Sr$_{2}$Pd$_{4}$In$_{3}$Ge (P$\bar{4}$m2); DFT-r2SCAN; energy above hull (E$_{hull}$): 67 meV atom⁻¹; cohesive energy per atom: 3.76 eV atom⁻¹; density of states at the Fermi energy: 0.47 per eV per atom; unrenormalised electronic heat capacity coefficient: 11.1 mJ/(mol K²); crystal density: 7.46 g cm⁻³
Rb$_{2}$AgCdBr$_{5}$ (Cmc2$_{1}$); r²SCAN+rVV10; constant-volume heat capacity at 50 K: 137.7 J/(mol K); constant-volume heat capacity at 100 K: 193.5 J/(mol K); constant-volume heat capacity at 200 K: 216.0 J/(mol K); constant-volume heat capacity at 298 K: 220.5 J/(mol K); constant-volume heat capacity at 600 K: 223.2 J/(mol K); constant-volume heat capacity at 1000 K: 224.1 J/(mol K)
SrMgAu2Zn2 (P-3m1); DFT-r2SCAN; energy above hull (E$_{hull}$): 0.0 meV atom⁻¹; cohesive energy per atom: 2.78 eV atom⁻¹; density of states at the Fermi energy: 0.41 per eV per atom; unrenormalised electronic heat capacity coefficient: 5.82 mJ/(mol K²); crystal density: 8.36 g cm⁻³; SOC-corrected formation energy: -0.577 eV atom⁻¹
platinum monosilicide (PtSi) (P4/nmm); PET-OMAD-S (machine-learned potential); softest optical mode frequency at q = 0 (negative if unstable): 103.0 cm⁻¹; mean linear expansion coefficient α at 300 K: 8.988 ×10⁻⁶ K⁻¹; linear thermal expansion coefficient perpendicular to the c axis at 300 K: 7.521 ×10⁻⁶ K⁻¹; c-axis coefficient of thermal expansion (CTE) at 300 K: 11.92 ×10⁻⁶ K⁻¹; thermodynamic Grüneisen parameter γ$_{th}$ at 300 K: 1.974; constant-pressure heat capacity at 300 K: 46.16 J/(mol K) [lab value: PtSi (Pnma): linear thermal expansion coefficient = 14 10⁻⁶/K (298 K), linear thermal expansion coefficient = 12.9 10⁻⁶/K (along c, from room temperature to about 950 K, by x-ray diffraction, on a powder)]